Simulation summary

Crystal & Space group & Theory & Mean static relative permittivity ε$_s$ & Mean polar optical phonon energy [meV] & Mean phonon energy [meV] & expt. \\
\hline
orthorhombic perovskite strontium hafnate & Pnma & r2SCAN & 27.9 & 70 & 37 & static permittivity = 26.2 (orthorhombic perovskite, 300 K, parallel-plate capacitance) \\
cubic ruthenium ditelluride & - & r2SCAN & 24.3 & 30 & 20 & - \\